Calculated properties

Task: estimate the r2SCAN + spin-orbit coupling result for RbMgRhCl6 [P312].
Answer: energy separation of the spin-split valence bands 52 meV, spin-splitting parameter α of the valence band 0.15 eV Å and conduction-band spin splitting Δc 4 meV

Task: estimate the r2SCAN+SOC result for TiIr2Al8 [Immm] (remark: doubtful: it includes the strain energy of another functional's geometry).
Answer: formation energy -0.65 eV atom⁻¹

Q: What does DFT (r2SCAN) give for NaPtF5 [C2/c]?
A: The calculated direct gap Eg,dir with spin-orbit coupling included is 0.94 eV.

Q: What does HSE06 + spin-orbit coupling give for hole carriers in SnGeS2 [Pmc21]?
A: The thermoelectric power at 900 K and a carrier density of 1e+18 cm⁻³ is 632 μV K⁻¹, the thermoelectric power at 900 K and a carrier density of 1e+19 cm⁻³ is 438 μV K⁻¹, the thermoelectric power at 900 K and a carrier density of 1e+20 cm⁻³ is 261 μV K⁻¹ and the thermoelectric power at 900 K and a carrier density of 1e+21 cm⁻³ is 139 μV K⁻¹.

Q: What does DFT (r2SCAN) give for Zr6NbAu [I4/mmm]?
A: The bulk modulus B is 108 GPa.

Q: What does r2SCAN+rVV10 give for K3Sb2Cl9 [Pnma]?
A: The mass density is 2.67 g/cm3, the energy relative to competing phases is 29 meV/atom and the crystal binding energy relative to isolated atoms is 3.06 eV atom⁻¹.

Q: What does BLYP give for delafossite AgAlO2 [R-3m]?
A: The formation energy is -2.17 eV atom⁻¹.

Q: What does r2SCAN+rVV10 shifted to the HSE06 gap give for Na3NpCl6 [R-3]?
A: The static refractive index n(0) is 1.62, the electronic dielectric constant is 2.62, the n(589 nm) is 1.64, the optical birefringence (λ → ∞) is 0.044, the birefringence at 589 nm is 0.050 and the Abbe no. is 44.

Task: estimate the DFT (r2SCAN) result for HfPt5 [Cmmm].
Answer: elastic stiffness constant C44 92.3 GPa, elastic stiffness constant C55 121 GPa and elastic stiffness constant C66 115 GPa

Q: What does EAM (force field) give for Co4Pt5Cu [P4/mmm] (remark: without LO-TO splitting)?
A: The highest phonon wavenumber at q = 0 (without LO–TO splitting) is 245 cm⁻¹.

Q: What does r2SCAN+rVV10 give for a-Si0.51B0.25Zr0.24O1.272N0.402 (remark: a learned potential made the glass)?
A: The optical dielectric constant is 3.13 and the static dielectric constant is 8.23.

Task: estimate the DFT (r2SCAN) result for Sc3Rh4 [R-3].
Answer: scandium 3d density of states at the Fermi energy per eV per scandium atom 0.23 and rhodium 4d density of states at the Fermi energy per eV per rhodium atom 0.67

Q: What does DFT (r2SCAN) give for BaPd2O3 [I41/amd] (at 300 K)?
A: The size of cubic forces relative to harmonic forces in per cent for classical thermal motion is 17, the four-phonon percentage of the total scattering rate of heat-carrying phonons is 19 and the tunnelling contribution as a percentage of thermal conductivity is 11.

Q: What does DFT (r2SCAN) give for SrPt2InSn [P4/nmm]?
A: The per-atom electron population of the occupied Sn(5s) states is 1.5, the band center ε_5s − EF of occupied Sn states is -7.91 eV, the per-atom electron population of the occupied Sn(5p) states is 2.9 and the band center ε_5p − EF of occupied Sn states is -3.45 eV.

Q: What does HSE06+D3(BJ) give for Hf2ZrTiS8 [P3m1]?
A: The calculated widest band gap in the vicinity of the Fermi level is 1.246 eV and the calculated HOMO-LUMO energy gap ΔEHL is 1.246 eV.

Q: What does LAK give for 312 MAX phase Ti3GeC2?
A: The unit cell dimension a is 3.110 Å and the unit-cell edge length c is 17.933 Å.
When it is measured, a = 3.084, c = 17.8 Å (powder, energy-dispersive XRD).